Simulation summary

crystal & symmetry & measured & theory & average volume per atom [Å³/atom] \\
\hline
monoclinic sodium triborate (NaB$_{3}$O$_{5}$) & Cc, monoclinic & NaB3O5 (P21/c): volume = 11.12 Å³/atom (diffraction) & GGA-PBE & 13.3 \\